Task: estimate the r²SCAN+U shifted to the HSE06 gap result for SrCa₇Mn₆Cr₂O₂₃ (space group P1, #1).
Answer: theoretical onset–gap separation (E_onset − E_gap) 0.04 eV, photon energy hν at the 10 per micron onset of direct absorption 1.73 eV, absorption coefficient at 589 nm from direct transitions 2.5 per μm and photovoltaic efficiency limit of a 0.5 μm film from direct optical transitions 27.4 %

Q: What does r²SCAN+rVV10 with HSE06 band edges give for Zn on the Cd site (Zn_Cd) in CdZnTe₂ (space group P-4m2, #115) (in the growth limit that most favours this defect)?
A: The defect formation energy at the valence band maximum (q = 0) is 0.01 eV.

Q: What does a learned potential give for a-SiAlTiON (23.2 at.% Si, 10.2 at.% Al, 2.9 at.% Ti, 56.1 at.% O and 7.6 at.% N)?
A: The density (d) is 2.543 g/cm³, the number of atoms per unit volume is 74.001 atoms/nm³ and the cation coordination number (average) is 4.116.

Task: estimate the r²SCAN+U result for Al2Np2O5 (space group P4/mmm).
Answer: 3p orbital population per Al atom (occupied states) 0.8, occupied Al 3p band centre relative to the VBM -5.88 eV, 6d orbital population per Np atom (occupied states) 1.4, occupied Np 6d band centre relative to the VBM -5.22 eV, 5f orbital population per Np atom (occupied states) 4.3 and occupied Np 5f band centre relative to the VBM -1.39 eV

Q: What does r²SCAN give for Bi2CuIrO8 (space group Cmmm) (at 300 K) (remark: metallic, and in good metals electrons carry most of the heat; the lattice part leaves out scattering by electrons, so may be too high)?
A: The intragranular κ_lat along the a axis (grain size 100 nm) is 4.9 W/mK, the phonon thermal conductivity in the b direction inside one 100 nm grain is 5.2 W/mK and the lattice thermal conductivity along the c axis within a single 100 nm grain is 4.1 W/mK.

Q: What does rMS-RPBEl give for Na₂MnS₂ (space group Ibam, #72) (in the Na₂CoS₂ lattice)?
A: The highest spin moment of any atom is 4.207 μ_B.

Task: estimate the r²SCAN result for Mg₃Rh₅B₂ (space group P4/mbm, #127).
Answer: K_0 163 GPa

In experiments on K3Mo10O30 (C2/m), the volume is 14.08 Å³/atom (diffraction).
Task: estimate the revTPSS result for K₃Mo₁₀O₃₀ (space group C2/m, #12).
Answer: atomic volume 14.8 Å^3/atom

Q: What does r²SCAN with spin–orbit coupling give for holes in the valence band of Sc₂Se₃ (scandium(III) selenide) (space group R-3, #148) (remark: The undoped crystal's own electrons and holes change the coefficient by 10 μV/K or more up to 10¹⁸ per cm³ at 900 K, and the second set's often at heavier doping and lower temperature too. Those values hang on the gap, and on giving electrons and holes the same relaxation time. r2SCAN usually makes a gap too narrow. HSE06 gives these bands a gap of 1.68 eV)?
A: The Seebeck coefficient (1e+18 cm⁻³ doping, 300 K) is 405 μV/K, the Seebeck coefficient (1e+19 cm⁻³ doping, 300 K) is 221 μV/K, the Seebeck coefficient (1e+20 cm⁻³ doping, 300 K) is 93 μV/K and the Seebeck coefficient (1e+21 cm⁻³ doping, 300 K) is 32 μV/K.

Task: estimate the HSE result for zirconium carbosulfide MAX phase (remark: doubtful: it includes the strain energy of another functional's geometry).
Answer: ΔE_f -1.55 eV per atom

Task: estimate the HSE result for Hf₅Mo₄ (space group P-3m1, #164).
Answer: electronic DOS in a window of about ±0.2 eV centered on the Fermi energy 0.756 states/eV per atom

Q: What does r²SCAN give for TbFeGe2 (space group P21/m)?
A: The total magnetization excluding 4f moments is 0.00 μB per formula unit.

Measurements on CuI (F-43m) find a band gap of 2.95 eV (298 K).
Q: What does r²SCAN+rVV10 give for CuI (copper(I) iodide) (space group P2₁/m, #11)?
A: The theoretical energy gap is 1.98 eV.

Task: estimate the HSE06 with spin–orbit coupling result for SrTeSe2 (space group Pm).
Answer: σ/τ (undoped, 600 K) 0.0017 ×10¹⁸ per Ω m s and σ/τ (undoped, 900 K) 0.044 ×10¹⁸ per Ω m s

Q: What does r²SCAN give for Hf6RuTe2 (space group P-62m)?
A: The L* is 77, the CIE 1976 a* coordinate is -1, the CIE b* is 1 and the CIELAB chroma C* is 1.

Task: estimate the r²SCAN result for Ta₅Mo₄Ni (space group P4/mmm, #123).
Answer: shortest Ta–Ni distance 2.72 Å and shortest Ta–Mo distance 2.74 Å